{"formula": "Co6Ni5Pt", "sg": "Immm", "xc": "r²SCAN", "B0 [GPa]": 223}
{"formula": "Ca3Co4Si4", "sg": "I-43m", "xc": "r²SCAN", "B0 [GPa]": 113}
{"formula": "monoclinic Mn2Fe3", "sg": "C2/m", "experiment": "Mn2Fe3 (alloy, Fm-3m): bulk modulus = 123 GPa (293 K, ultrasonic pulse-echo overlap)", "xc": "MACE-MPA-0 (machine-learned potential)", "B0 [GPa]": 103}
{"formula": "rhombohedral SrSn3", "sg": "R-3m", "xc": "r²SCAN", "B0 [GPa]": 28}
{"formula": "Sc3ZrCu4", "sg": "P4/mmm", "xc": "r²SCAN", "B0 [GPa]": 102}
{"formula": "tetragonal BSi2As", "sg": "I-42d", "xc": "SevenNet-0 (machine-learned potential)", "B0 [GPa]": 80}
{"formula": "orthorhombic Mo2CoB2", "sg": "Immm", "xc": "r²SCAN", "B0 [GPa]": 327}
{"formula": "kaolinite Al2Si2O5(OH)4", "experiment": "bulk modulus = 47.9 GPa (kaolinite)", "xc": "r2SCAN+rVV10", "B0 [GPa]": 69}
{"formula": "tetragonal V5WRu2", "sg": "I4/mmm", "xc": "r²SCAN", "B0 [GPa]": 253}
{"formula": "monoclinic MgCu2SiSSe3", "sg": "Cm", "xc": "PBEsol", "B0 [GPa]": 72}
{"formula": "monoclinic Ti4GeAs7", "sg": "Pm", "xc": "r²SCAN", "B0 [GPa]": 118}
{"formula": "tetragonal Hf3Au4", "sg": "I4/mmm", "xc": "r²SCAN", "B0 [GPa]": 161}
{"formula": "Ba2CaC6O6N6", "sg": "R-3", "xc": "r²SCAN", "B0 [GPa]": 59}
{"formula": "orthorhombic SrTi4O9", "sg": "Pmmn", "xc": "r²SCAN", "B0 [GPa]": 98}
{"formula": "monoclinic PtCuAl", "sg": "C2/m", "xc": "r²SCAN", "B0 [GPa]": 182}
{"formula": "strontium feldspar (SrAl2Si2O8)", "experiment": "bulk modulus = 84 GPa (monoclinic feldspar, single crystal, single-crystal XRD in diamond-anvil cell)", "xc": "r²SCAN", "B0 [GPa]": 92}